monoclinic hafnium oxide by HSE06@PBE → calculated band gap 5.89 eV [measured: band gap 5.8 eV (monoclinic)]
NbCo2Cu (P4/mmm, No. 123) by PBEsol → mean ρ0 × λ over crystal directions 19.60 10⁻¹⁶ Ω m², (ρλ)_ab 19.88 10⁻¹⁶ Ω m², ρ × λ parallel to the c axis 19.06 10⁻¹⁶ Ω m², Poisson's ratio from the Hill-averaged bulk and shear moduli 0.364
Nb2W (Cmme) by anisotropic Eliashberg theory in PBEsol → superconducting critical temperature Tc (anisotropic Migdal–Eliashberg) 7.2 K
3R-CuRhO2, biaxially strained by +1.6% in the (0001) plane, cell otherwise fixed by HSE06 → calculated band gap 2.21 eV [measured: unstrained CuRhO2 (3-layer polytype, R-3m): band gap 1.9 eV (powder, absorption edge in diffuse reflectance)]
Gd5O4(SeO3)2Br3 (C2/m, No. 12) by r2SCAN+rVV10 (remark: the magnetic order is undecided) → largest atom-resolved magnetic moment 6.87 μ_B, magnetization 0.00 T, energy change from FM to the most stable non-FM ordering -3 meV per magnetic atom
TiAgCuW (P4mm, No. 99) by MACE-MPA-0 (machine-learned potential) → lowest optical-branch frequency at the BZ center (negative for an imaginary mode) 64.04 cm-1
ordered Sc0.5In0.5N (P3m1, No. 156), -3% biaxial strain parallel to (0001) by PBEsol → strain along the (0001) plane normal 3.554 %
LiPt (P-6m2) by PBE (remark: doubtful) → mean density of states in a window of roughly ±0.2 eV centred on EF 0.310 states/eV per atom
Cs3AuTe2 (R-3c, No. 167) by the Bethe-Salpeter equation (on r2SCAN's bands) → BSE binding energy of the lowest singlet exciton 0.537 eV, singlet–triplet exchange splitting of the lowest exciton 237.3 meV
HfRhPd2 (P4/mmm, No. 123) by r²SCAN → incompressibility 209 GPa
zirconium silicon telluride (ZrSiTe) (P4/nmm, No. 129) by r²SCAN → ρ 5.87 g/cc, cohesive energy Ec 5.11 eV per atom, density of states at the Fermi level 0.23 per eV per atom [measured: density 6.309 g/cm³ (tetragonal, X-ray density from lattice parameters)]
Rb2PtTe2 (Immm, No. 71) by r2SCAN+rVV10 (remark: without LO-TO splitting) → highest optical phonon frequency at Γ 181 cm-1
KRhO2 (R-3m) by r2SCANh → calculated minimum direct band gap 3.11 eV, ρ 5.80 g/cc
beta-cadmium uranate by r²SCAN → ρ 8.05 g/cc, energy relative to competing phases -56 meV atom⁻¹, cohesive energy Ec 5.64 eV per atom
Au2BrCl (Cmm2), temperature: 300, carriers: holes, doping: 19 by strained cells' stresses (r2SCAN+rVV10) → longitudinal modulus CL as entered in AMSET 31 GPa
LiPtH2 (R-3m) by PBEsol → E_form -0.36 eV per atom
strontium azide (Sr(N3)2) (C2/m, No. 12) by r2SCAN+rVV10 → calculated minimum direct band gap 3.91 eV
copper(I) telluride (Cu2Te) (Fm-3m, No. 225) by rev-vdW-DF2 → ρ 7.29 g/cc, density of states at the Fermi level 0.037 per eV per atom [measured: Cu2Te (hexagonal, P6/mmm): density 7.27 g/cm³]
CuGaSnSe4 (I-4) by r2SCAN+rVV10 → shear modulus μ 23.7 GPa, tensile modulus 60 GPa
ceria (CeO2) (Fm-3m), -1.5% biaxial strain in the (001) plane by WC → calculated band gap 1.97 eV [measured: unstrained CeO2 (Fm-3m): band gap 3.2 eV (approximate value)]
L12 PdCu3 by r²SCAN → lowest optical-branch frequency at the BZ center (negative for an imaginary mode) 147.5 cm-1
Ba2MgAl3 (R-3m, No. 166) by r²SCAN → mean atomic volume 27.4 Å³/atom
ZnTe containing 10^16.9 Cu atoms/cm³, grown at 520 °C and anion richness 1 (0 = anion-poor, 1 = anion-rich) by r2SCAN → decimal logarithm of the hole number density per cubic centimetre 18.07, acceptor depth 0.0873 eV, supersaturation in energy terms -0.868 eV
RuO2 (P42/mnm) by PET-OMAD-S (machine-learned potential) → Hill shear modulus 91.85 GPa, polycrystalline Young's modulus (Hill) 246.9 GPa, C11 289.8 GPa, C12 249.8 GPa, C13 194.8 GPa, C33 575.2 GPa